At the r2SCAN+U level, CeFr3F6 (space group No. 12) shows a mean electron effective mass of 0.44 m_e.
According to r2SCAN+rVV10 with HSE06 band edges, P substituting for S in tin disulfide (SnS2) (space group No. 166) (6c position, (x, y, z) = (0, 0, 0.25), growth chemical potentials minimizing the defect's E_form) (remark: further charges may be stable) has a formation energy with Fermi level at valence band top (charge +3) of -2.18 eV, a formation energy with Fermi level at valence band top (charge +2) of -0.67 eV, a formation energy with Fermi level at valence band top (charge 0) of 1.80 eV and a formation energy with Fermi level at valence band top (charge -1) of 3.00 eV.
At the r²SCAN level, Ca3LaGa2 (space group Pmc21) shows a plasma frequency of 1.73 eV, a rms Fermi velocity of 2.00 ×10⁵ m/s, a resistivity times mean free path of 36.2 ×10⁻¹⁶ Ω m², a lowest plasma frequency of 1.48 eV, a highest plasma frequency of 1.89 eV and a resistivity times mean free path along best axis of 30.8 ×10⁻¹⁶ Ω m².
According to r²SCAN, Ta2WMn (space group Pmma) has an interband ε2 (0.5 eV) of 46, an interband ε2 (0.75 eV) of 39, an interband ε2 (1 eV) of 35, an interband ε2 (1.25 eV) of 30, an interband ε2 (1.5 eV) of 28 and an interband ε2 (2 eV) of 26.
At the PBEsol level, a (0001) film of In3Ag3Mg (ca. 11 Å thick, in the ordered crystal's own setting) shows a work function of 4.19 eV.
According to r2SCAN+rVV10, Sr4P2O (space group No. 64) has a field gradient Vzz (P) of -2.52 ×10²¹ V/m², a field gradient's asymmetry (P) of 0.07, a field gradient Vzz (O) of 4.53 ×10²¹ V/m², a field gradient's asymmetry (O) of 0.03, a quadrupole coupling size (O) of 2.80 MHz and a highest NQR line (O) of 0.840 MHz.
According to r2SCAN+rVV10 and r2SCAN, α-cadmium indium selenide has a strongest infrared line of 183 cm-1, a strongest infrared line's intensity of 534 km/mol, a total infrared intensity of 1171 km/mol and a highest polar longitudinal frequency of 237 cm-1.
At the r2SCAN+rVV10 level, the 1T-vanadium diselenide(0001) surface (space group No. 164) shows a work function of 5.40 eV. Experimentally, VSe2 (P-3m1) has a work function of 5 eV (film, 1 layer, 300 K, synchrotron photoemission).
At the r2SCAN+SOC level, ScCu2Al3 (space group P6/mmm) shows a density of states within about 0.2 eV of the Fermi level of 0.263 states/eV per atom.
At the r2SCAN+rVV10 level, SnThTl2S4 (space group No. 10) shows a calculated band gap of 1.03 eV.
At the r²SCAN level, copper(I) sulfate (Cu2SO4) (space group No. 15) (at T = 300 K) shows a lattice thermal conductivity within one 100 nm grain (b) of 0.51 W/(m K).
According to LAK, SrMoS4 (space group I41/amd) has a formation energy of -1.25 eV/atom.
At the r2SCAN+rVV10 level, GaAgTeSe (space group No. 24) (at T = 300 K) shows a frequency below which heat is carried in 100 nm grains (50%) of 38 cm-1 and a frequency below which heat is carried in 100 nm grains (90%) of 98 cm-1.
According to r²SCAN, LiBO2 (space group Pna21) (temperature: 300) has a lattice thermal conductivity in its best direction at 300 K by the Boltzmann equation in r2SCAN of 38.70 W/(m K), a mean lattice thermal conductivity with one isotope of each element at 300 K by the Boltzmann equation in r2SCAN of 37.70 W/(m K), a share of the heat-carrying phonons' scattering that is by four-phonon collisions at 300 K by the Boltzmann equation in r2SCAN of 3.0 %, a free path beyond which half of the heat is carried at 300 K by the Boltzmann equation in r2SCAN of 104.4 nm, a lattice thermal conductivity along a at 300 K by the Boltzmann equation in r2SCAN of 32.63 W/(m K) and a lattice thermal conductivity along b at 300 K by the Boltzmann equation in r2SCAN of 38.70 W/(m K).
At the HSE06 level, Mn2Ga2Ge (space group P-3m1) (remark: doubtful) shows a bulk modulus of 57 GPa.
At the r2SCAN+rVV10 level, rhombohedral KNdTe2(10-14) covered by tetragonal SrNb4O6(001) shows a shortest distance across of 2.60 Å and an interface dipole of -0.958 eV.
At the r²SCAN level, NbMoBN (space group Cmcm) shows a calculated band gap of 0.00 eV.
At the r2SCAN+rVV10 level, Sn2Sr3Se5 (space group No. 2) shows a density of 5.01 g/cm³, an energy above competing phases of 35 meV/atom and a cohesive energy of 4.22 eV/atom.
According to r2SCAN+rVV10, C28H22CuF12N8OP2 (space group No. 5) has a calculated band gap of 1.67 eV.
At the r2SCAN and r2SCAN+rVV10 level, SnGe2F6 (space group C2/c) shows a highest polar longitudinal frequency of 580 cm-1.
At the r2SCAN + SOC level, holes in ScY7O12 (space group No. 15) (remark: The holes are so heavy that they may hop rather than move in bands, which the calculation assumes) shows a Seebeck coefficient at 600 K (doping 1e+18 per cm³) of 811 μV/K, a Seebeck coefficient at 600 K (doping 1e+19 per cm³) of 612 μV/K, a Seebeck coefficient at 600 K (doping 1e+20 per cm³) of 414 μV/K and a Seebeck coefficient at 600 K (doping 1e+21 per cm³) of 214 μV/K.
According to r²SCAN, NbTi2ZrN4 (space group No. 10) has a width of hyperbolic range of 0.00 eV and a mean interband ε2 from 800 to 2500 nm of 31.
According to r²SCAN, Pd6MnBa (space group No. 225) has a shear modulus of 35 GPa and a Young's modulus of 95 GPa.
At the r2SCAN and r2SCAN+rVV10 level, BaGeSe2 (space group No. 26) shows a static dielectric constant of 19.0.